Computed values

1. FeMg₂O₄ (No. 65): r2SCAN+U K_0 135 GPa
2. Y2CoGa (P21/m): r²SCAN volume 22.3 Å3/atom
3. MgBeSe2 (P3m1): r2SCAN+rVV10 enthalpy of formation -1.05 eV atom⁻¹
4. Ta₃AgO₈ (No. 72): HSE calculated E_g^dir 3.71 eV, calculated SOC-corrected band gap 3.67 eV, calculated minimum direct band gap with spin-orbit coupling 3.67 eV
5. GdCmV₂O₈ (No. 119): r²SCAN energy above hull (E_hull) 1 meV atom⁻¹, E_coh 6.53 eV atom⁻¹, ρ 6.27 g/cm³, net magnetic moment 0.00 μB per formula unit, heat of formation with spin-orbit effects included -3.204 eV atom⁻¹
6. Hf3Zr4TaN8 (R-3m): r²SCAN absorption cross section per particle volume (C_abs/V) for a small sphere immersed in water, 400 to 700 nm 58 μm²/μm³, absorption cross section per particle volume (C_abs/V) for a small sphere immersed in water, 700 to 1350 nm 0.68 μm²/μm³
7. Sr₃SbAs₂ (No. 189): r2SCAN+rVV10 calculated band gap 0.07 eV
8. GeO₂ (No. 46): HSE ion-clamped dielectric constant 2.23, optical index n 1.49, linear birefringence 0.040, below-gap reflectance 0.039, electronic polarizability 4.00 Å³ per formula unit [lab value: GeO2 (P42/mnm): electronic permittivity = 4.4 (along c); GeO2 (amorphous): refractive index = 1.6 (glass); GeO2 (hexagonal, P3121): size of the birefringence = 0.04]
9. Hf₃S₂SeTe₃ (No. 8), freestanding sheet, 2L: HSE06+D3(BJ) (remark: doubtful) calculated band gap 0.22 eV
10. AlB2-type VB2 (P6/mmm): HSE06+D3 orientation-averaged shear modulus G 301 GPa, E_iso 696 GPa, aggregate Poisson's ratio 0.155, elastic stiffness c11 812 GPa, elastic stiffness c12 134 GPa, elastic stiffness c13 135 GPa [lab value: Young's modulus = 510 GPa]
11. GaCdCuS₃ (No. 8), Cr dopant on a Ga site (Cr_{Ga}): the study of a defect in HSE06 (with r2SCAN's lattice and size correction) deepest defect energy level above the VBM or below the CBM, whichever is closer (DFT-HSE06) 0.60 eV
12. Pu₂Br₅ (No. 11): r2SCAN+rVV10 shortest Pu–Br distance 2.93 angstrom
13. crystalline Zr3ScN4 on amorphous Al2O3 with 7 O/nm² between them: r2SCAN with HSE06 band edges (remark: a learned potential made the glass; doubtful) Φ_Bp 3.039 eV
14. Y₂O₂Se (No. 164), at a temperature of 600 K: r²SCAN a-axis κ_ph within one 100 nm crystallite 5.6 W/mK, lattice thermal conductivity along the b axis within a single 100 nm grain 5.6 W/mK, c-axis lattice thermal conductivity of a single 100 nm grain 4.8 W/mK
15. Mn₅WNb₄ (No. 123): r²SCAN density of states at the Fermi level with spin-orbit coupling 0.38 per eV per atom, cohesive energy per atom with spin-orbit coupling (SOC) 4.84 eV atom⁻¹
16. Cu2MgSnTe4 (I-42m), N on Te's site, in the growth that favours it most: r2SCAN+rVV10 with HSE06 band edges formation energy in the 0 charge state with the Fermi level at the valence band maximum 3.05 eV, formation energy in the -1 charge state with the Fermi level at the valence band maximum 3.11 eV
17. AlCuRu₂ (No. 47): GGA-PBEsol softest optical mode frequency at q = 0 (negative if unstable) 158.5 cm-1
18. Sc₄SiTe₃ (No. 139): r²SCAN average atomic basin volume of scandium from Bader analysis 12.3 Å^3, average atomic basin volume of silicon from Bader analysis 33.9 Å^3, average atomic basin volume of tellurium from Bader analysis 37.3 Å^3
19. Ti4NiIr3 (I4/mmm), (114) surface, ending in Ti4NiIr3 over Ti4NiIr3: r²SCAN site-projected magnetic moment of the outermost Ni atoms 0.08 μ_B
20. In₃PtZr₁₂ (No. 123): r²SCAN ħω_p 2.65 eV, √⟨v_F²⟩ 2.35 ×10⁵ m/s, ρ_0 × λ 18.3 ×10⁻¹⁶ Ω m², minimum plasma frequency 2.22 eV, largest intraband plasma frequency 2.84 eV, resistivity–mean free path product along the best axis 15.9 ×10⁻¹⁶ Ω m²
21. PuYO₄ (No. 123): r²SCAN effective valence band density of states (300 K) 1.8e+20 per cm³, VB1–VB2 splitting in the spin channel of the VBM 0.03 eV, absolute energy difference between the majority- and minority-spin VBMs 0.17 eV
22. Ga₅CuSe₈ (No. 111): r2SCANh calculated band gap 1.44 eV
23. KLiNb2S6 (R3), +2% biaxial strain in the (10-10) plane: r²SCAN (remark: doubtful) electron effective mass m* 1.22 mₑ
24. Ta₄SeS₇ (No. 6): vdW-DF-cx (remark: doubtful: the cells may differ in a second way, such as a distortion that only some of them made, so their differences needn't come from the stated change) density of states N(E) averaged over approximately E_F ± 0.4 eV 0.513 states/eV per atom
25. Mo2Zn2Al7 (C2/m): r²SCAN enthalpy of formation -0.19 eV atom⁻¹
26. Mg₂Ba₂AsSbF₂ (No. 99): GGA-PBEsol elastic stiffness c33 54.72 GPa, elastic stiffness c44 29.94 GPa, Poisson's ratio (Voigt–Reuss–Hill average) 0.251, polycrystalline longitudinal elastic wave velocity v_l 4.084 km s⁻¹, isotropic aggregate V_S 2.354 km s⁻¹, elastic Debye temperature θ_D 270.3 K
27. ThFe3Ni2 (P6/mmm): r2SCAN with spin-orbit coupling in second variation μ_orb of the most magnetic atom (r2SCAN) 0.039 μ_B
28. P3̄m1 CaMg₂Sb₂(0001) with a P1̄ Te₃SeO₈(001) overlayer: r2SCAN+rVV10 with HSE06 band edges band offset VBM(Te₃SeO₈) − VBM(CaMg₂Sb₂) -3.43 eV, band offset CBM(Te₃SeO₈) − CBM(CaMg₂Sb₂) -0.69 eV
29. PtBi₂CaO₆ (No. 146): r²SCAN (remark: elastically unstable) elastic constant C11 152 GPa, elastic constant C12 133 GPa, elastic constant C13 64.8 GPa, elastic constant C33 109 GPa, elastic constant C44 39.9 GPa, elastic constant C14 -10.1 GPa
30. Mg2PbSnS4 (P2/m): r²SCAN reciprocal of the direction-averaged inverse hole effective mass 0.342 mₑ
31. Zn₅La₆Sb (No. 65): r²SCAN mean net atomic charge of La from Bader analysis 1.17 e, mean net atomic charge of Zn from Bader analysis -1.08 e, mean net atomic charge of Sb from Bader analysis -1.64 e
32. cubic perovskite AlNdO₃ (No. 221), electrons as charge carriers: r2SCAN + SOC Seebeck coefficient (1e+18 cm⁻³ doping, 300 K) -442 uV/K, Seebeck coefficient (1e+19 cm⁻³ doping, 300 K) -248 uV/K, Seebeck coefficient (1e+20 cm⁻³ doping, 300 K) -89 uV/K, Seebeck coefficient (1e+21 cm⁻³ doping, 300 K) -22 uV/K